Computed values

Task: estimate the r2SCAN meta-GGA result for Ti₃Pt₂Zn (Pmma).
Answer: volume 15 Å³ per atom

Q: What does r2SCAN meta-GGA give for LaAl2 (P42/mmc)?
A: The volume is 26 Å³ per atom.

Task: estimate the r2SCAN meta-GGA result for RbHoP4O12 (P21/c).
Answer: volume 13 Å³ per atom

When unstrained V2O5 (Pmmn) is measured, the volume is 12.80 Å³/atom (292 K, diffraction).
Q: What does r2SCAN meta-GGA give for α-divanadium pentoxide (biaxial ε_∥ = +1%, (001) plane)?
A: The volume is 13 Å³ per atom.

Q: What does r2SCAN meta-GGA give for Sr₂Pt₄AgSn₃ (P4̄m2)?
A: The volume is 23 Å³ per atom.

Q: What does r2SCAN meta-GGA give for HfZrPd₆ (R3̄m)?
A: The volume is 16 Å³ per atom.

Experimentally, unstrained SrBi2O6 (P-31m) has a volume of 15.77 Å³/atom (diffraction).
Q: What does r²SCAN+SOC give for SrBi2O6 (P-31m) (+4.5% biaxial strain in the (10-10) plane)?
A: The volume is 17 Å³ per atom.

Q: What does r2SCAN meta-GGA give for Li6Nb2O7 (P-1)?
A: The volume is 10 Å³ per atom.